Computed values

Crystal	Symmetry	System	Functional	Result	experiment
Au	-	-	PET-OMAD-S (machine-learned potential)	mean coefficient of linear thermal expansion at room temperature 16.72 10⁻⁶/K; thermodynamic Grüneisen parameter γ_th at room temperature 3.353; heat capacity at room temperature under constant pressure 25.77 J/(mol K); standard entropy at 298.15 K 48.54 J/(mol K)	linear thermal expansion coefficient 13.9 10⁻⁶/K (298 K), Grüneisen parameter 3.05, heat capacity 25.4 J/(mol K) (fcc), standard entropy 47.4 J/(mol K) (298.15 K, evaluated compilation)
rhombohedral InAlN₂	No. 166	-	PBEsol	lowest Γ-point phonon frequency excluding acoustic modes (imaginary reported as negative) 184.9 cm-1; mean coefficient of linear thermal expansion at room temperature 9.308 10⁻⁶/K; linear thermal expansivity normal to the c-axis at room temperature 9.627 10⁻⁶/K; linear expansion coefficient α_∥c at room temperature 8.671 10⁻⁶/K; thermodynamic Grüneisen parameter γ_th at room temperature 1.953; heat capacity at room temperature under constant pressure 78.36 J/(mol K)	-
hcp Ti	-	-	PBEsol	lowest Γ-point phonon frequency excluding acoustic modes (imaginary reported as negative) 126.5 cm-1; mean coefficient of linear thermal expansion at room temperature 7.448 10⁻⁶/K; thermodynamic Grüneisen parameter γ_th at room temperature 1.101; heat capacity at room temperature under constant pressure 24.32 J/(mol K); standard entropy at 298.15 K 31.76 J/(mol K)	linear thermal expansion coefficient 8.2 10⁻⁶/K (α (hcp), 273 to 373 K), Grüneisen parameter 1.2, heat capacity 6 cal/(mol K) (α, 298.16 K), standard entropy 30.7 J/(mol K) (hexagonal, 298 K)
rock-salt ScSe	Fm-3m	-	PET-OMAD-S (machine-learned potential)	mean coefficient of linear thermal expansion at room temperature 9.668 10⁻⁶/K; thermodynamic Grüneisen parameter γ_th at room temperature 1.397; heat capacity at room temperature under constant pressure 47.52 J/(mol K); standard entropy at 298.15 K 65.22 J/(mol K)	-
BeNi	Pm-3m	-	PBEsol	mean coefficient of linear thermal expansion at room temperature 9.871 10⁻⁶/K; thermodynamic Grüneisen parameter γ_th at room temperature 1.542; heat capacity at room temperature under constant pressure 39.90 J/(mol K); standard entropy at 298.15 K 36.22 J/(mol K)	-
rhombohedral GdCoO₃	No. 167	-	a learned potential, quasi-harmonic to first order, at constant pressure, on a structure that the potential relaxed and DFT didn't	constant-pressure heat capacity at room temperature from a machine-learning potential 97.0 J/(mol K)	-
Nb7Au	Im-3m	-	PBEsol	mean coefficient of linear thermal expansion at room temperature 7.457 10⁻⁶/K; thermodynamic Grüneisen parameter γ_th at room temperature 1.867; heat capacity at room temperature under constant pressure 196.48 J/(mol K); standard entropy at 298.15 K 273.44 J/(mol K)	-
LiHgBS3	Cc	-	PET-MAD, harmonic (on a structure that the potential relaxed and DFT didn't)	first phononic band gap edge ratio from a machine-learned interatomic potential (upper/lower, 1 when there is no gap) 1.13; E_ZP (ML potential) 55.0 meV per atom; vibrational entropy at 298 K by a learned potential 173.4 J/(mol K); harmonic heat capacity at 298 K by a learned potential 121.8 J/(mol K)	-
cubic Sr₂AuAs	No. 225	element: Sr	a learned potential, harmonic, on a structure that the potential relaxed and DFT didn't	first phononic band gap edge ratio from a machine-learned interatomic potential (upper/lower, 1 when there is no gap) 1.27; E_ZP (ML potential) 17.6 meV per atom; vibrational entropy at 298 K by a learned potential 188.4 J/(mol K); Sr phonon band center (MLIP) 107 cm-1; one-dimensional root-mean-square displacement of strontium at 298 K (MLIP) 0.107 Å	-
trigonal BaMg₂Sb₂	No. 164	element: Sb	r2SCAN+rVV10, harmonic	r2SCAN ratio of the top to the bottom of the first phonon gap (1 if gapless) 1.37; E_ZPE (r2SCAN) 26.3 meV per atom; r²SCAN-calculated S_vib at 298 K 192.0 J/(mol K); average vibrational frequency of Sb (r2SCAN) 104 cm-1; mean force constant of Sb (r2SCAN) 92 N/m; one-dimensional root-mean-square displacement of antimony at 0 K from r2SCAN 0.0395 Å	-
cubic diamond (C)	-	-	PBEsol	mean coefficient of linear thermal expansion at room temperature 1.022 10⁻⁶/K; thermodynamic Grüneisen parameter γ_th at room temperature 0.744; heat capacity at room temperature under constant pressure 6.269 J/(mol K); standard entropy at 298.15 K 2.385 J/(mol K)	linear thermal expansion coefficient 1 10⁻⁶/K (diamond, 298 K), Grüneisen parameter 1.1 (diamond, derived from expansion, compressibility and heat capacity), heat capacity 6.08 J/(mol K) (diamond, 293 K), standard entropy 2.377 J/(mol K) (diamond, 298 K)
tetragonal TiSb₂	No. 140	element: Sb	PBEsol, harmonic	ratio of upper to lower edge frequency of the lowest phonon band gap (PBEsol, 1 if no gap) 1; harmonic ZPVE at the GGA-PBEsol level 29.4 meV per atom; PBEsol vibrational entropy S_vib at 298 K 104.4 J/(mol K); normalized first moment of the Sb partial phonon DOS (PBEsol) 121 cm-1; PBEsol average force constant of antimony 118 N/m; one-dimensional root mean square displacement of antimony atoms at 0 K (PBEsol) 0.0358 Å	-
rock-salt RbBr	Fm-3m	at 4.5 GPa	PBE	heat capacity at room temperature under constant pressure 49.68 J/(mol K); standard entropy at 298.15 K 96.46 J/(mol K)	RbBr (Fm-3m) at ambient pressure: heat capacity 51.4 J/(mol K) (283 K), standard entropy 108.3 J/(mol K) (298.2 K, heat capacity integration)
zinc-blende ZnSe	F-43m	at 3 GPa	PBEsol	mean coefficient of linear thermal expansion at room temperature 4.636 10⁻⁶/K; thermodynamic Grüneisen parameter γ_th at room temperature 0.606; heat capacity at room temperature under constant pressure 47.06 J/(mol K); standard entropy at 298.15 K 71.10 J/(mol K)	ZnSe (F-43m) at ambient pressure: linear thermal expansion coefficient 7.1 10⁻⁶/K (273 K), heat capacity 49 J/(mol K) (polycrystal, CVD), standard entropy 16.8 cal/(mol K) (298 K); ZnSe (zincblende, F-43m) at ambient pressure: Grüneisen parameter 0 (low-temperature limit, from thermal expansion)
hexagonal YNi₂Zn₃	No. 191	element: Y	a learned potential, harmonic, on a structure that the potential relaxed and DFT didn't	first phononic band gap edge ratio from a machine-learned interatomic potential (upper/lower, 1 when there is no gap) 1; E_ZP (ML potential) 28.9 meV per atom; vibrational entropy at 298 K by a learned potential 205.8 J/(mol K); Y phonon band center (MLIP) 129 cm-1; one-dimensional root-mean-square displacement of yttrium at 298 K (MLIP) 0.080 Å	-
NaCl	-	pressurized to 2 GPa	PET-OMAD-S (machine-learned potential)	mean coefficient of linear thermal expansion at room temperature 26.47 10⁻⁶/K; thermodynamic Grüneisen parameter γ_th at room temperature 1.467; heat capacity at room temperature under constant pressure 49.00 J/(mol K); standard entropy at 298.15 K 67.28 J/(mol K)	NaCl (Fm-3m) at ambient pressure: Grüneisen parameter 1.61 (298 K, from expansion), heat capacity 50.5 J/(mol K) (298.15 K, evaluated compilation); NaCl (halite, Fm-3m) at ambient pressure: linear thermal expansion coefficient 40 10⁻⁶/K (273 to 373 K), standard entropy 72.5 J/(mol K) (298 K)
MoAl12	Im-3	-	PBEsol, quasi-harmonic to first order, at constant pressure, with the electrons' part, if any	constant-pressure heat capacity at room temperature calculated with PBEsol 300 J/(mol K)	-
tetragonal Hf₄ZrH₅	No. 84	element: H	a learned potential, harmonic, on a structure that the potential relaxed and DFT didn't	first phononic band gap edge ratio from a machine-learned interatomic potential (upper/lower, 1 when there is no gap) 5.44; E_ZP (ML potential) 132.3 meV per atom; vibrational entropy at 298 K by a learned potential 207 J/(mol K); H phonon band center (MLIP) 1302 cm-1; one-dimensional root-mean-square displacement of hydrogen at 298 K (MLIP) 0.127 Å	-
tetragonal NaAu₄Al₄	No. 97	element: Na	a learned potential, harmonic, at constant volume, on a structure that the potential relaxed and DFT didn't	harmonic heat capacity at 298 K by a learned potential 207.9 J/(mol K)	-
cubic Li₂AuSn	No. 216	-	PET-OMAD-S (machine-learned potential)	lowest Γ-point phonon frequency excluding acoustic modes (imaginary reported as negative) 115.5 cm-1; mean coefficient of linear thermal expansion at room temperature 21.03 10⁻⁶/K; thermodynamic Grüneisen parameter γ_th at room temperature 1.756; heat capacity at room temperature under constant pressure 93.88 J/(mol K); standard entropy at 298.15 K 135.80 J/(mol K)	-
tetragonal InAl₂SbAs₂	No. 119	-	PET-OMAD-S (machine-learned potential)	lowest Γ-point phonon frequency excluding acoustic modes (imaginary reported as negative) 59.50 cm-1; mean coefficient of linear thermal expansion at room temperature 5.014 10⁻⁶/K; thermodynamic Grüneisen parameter γ_th at room temperature 0.594; heat capacity at room temperature under constant pressure 138.18 J/(mol K); standard entropy at 298.15 K 202.38 J/(mol K)	-
cubic Li₂S	-	-	PET-OMAD-S (machine-learned potential)	mean coefficient of linear thermal expansion at room temperature 25.45 10⁻⁶/K; thermodynamic Grüneisen parameter γ_th at room temperature 1.300; heat capacity at room temperature under constant pressure 64.50 J/(mol K); standard entropy at 298.15 K 59.94 J/(mol K)	standard entropy 62.76 J/(mol K) (C1, 298.15 K)
Heusler LiIrGa₂	-	pressurized to 9 GPa	PBEsol	lowest Γ-point phonon frequency excluding acoustic modes (imaginary reported as negative) 175.6 cm-1; mean coefficient of linear thermal expansion at room temperature 9.149 10⁻⁶/K; thermodynamic Grüneisen parameter γ_th at room temperature 1.725; heat capacity at room temperature under constant pressure 91.64 J/(mol K); standard entropy at 298.15 K 122.80 J/(mol K)	-
Na2BeO2	Ibam	-	PBEsol, harmonic	ratio of upper to lower edge frequency of the lowest phonon band gap (PBEsol, 1 if no gap) 1; harmonic ZPVE at the GGA-PBEsol level 69.8 meV per atom; PBEsol vibrational entropy S_vib at 298 K 91.5 J/(mol K)	-